We ran r2SCAN+D3 on Co<sub>2</sub>MnGe (space group Fm-3m) and found that its spin moment of Co is 1.04 μB and its spin moment of Mn is 3.15 μB. When Co2MnGe (Fm-3m) is measured, the ordered moment is 0.93 μB (for Co, XMCD) and the ordered moment is 3.6 μB (L21, for Mn). We ran revTPSS on CdCl2-type cobalt chloride (space group R-3m) (remark: it relaxed far from the starting structure) and found that its spin moment of Co is 2.56 μB. In experiments on CoCl2 (R-3m), the ordered moment is 3.1 μB (rhombohedral, for Co, neutron diffraction).